| compound | symmetry | theory | remark | formation energy [eV/atom] | observed |
|---|---|---|---|---|---|
| InHg$_{2}$AgSc$_{4}$ | R$\bar{3}$m, rhombohedral | PET-OMat-S (machine-learned potential) | - | -0.40 | - |
| Os$_{2}$La$_{5}$O$_{12}$ | C2/m, monoclinic | r2SCAN | - | -2.88 | - |
| CuZr$_{8}$ | I4/mmm, tetragonal | HSE06 | doubtful: it includes the strain energy of another functional's geometry | 0.11 | - |
| Be$_{2}$VC$_{2}$ | P6$_{3}$/mmc, hexagonal | r2SCAN | - | -0.31 | - |
| RhNiCeAs$_{2}$ | P4/nmm, tetragonal | r2SCAN | - | -0.94 | - |
| delafossite cuprous chromite | - | HSE06 | - | -1.72 | formation enthalpy = -670.8 kJ/mol, or -1.738 eV/atom (delafossite 3R, powder, 298 K, third-law analysis of literature emf data with measured heat capacity) |
| Hf$_{3}$O | R$\bar{3}$c, rhombohedral | r²SCAN+rVV10 | - | -1.50 | - |
| Ga$_{2}$Na$_{2}$SiSe$_{6}$ | I4/mcm, tetragonal | r²SCAN+rVV10 | - | -0.88 | - |
| SnIn$_{2}$S$_{5}$ | P1, triclinic | TM | doubtful: it includes the strain energy of another functional's geometry | -0.45 | - |
| SnLa$_{6}$S$_{5}$ | C2/m, monoclinic | r²SCAN+rVV10 | - | -2.18 | - |
| ZnPtO3 | R3c | r²SCAN+rVV10 | - | -1.03 | - |
| InNiAu$_{2}$ | I4/mmm, tetragonal | PET-OMat-S (machine-learned potential) | - | -0.06 | - |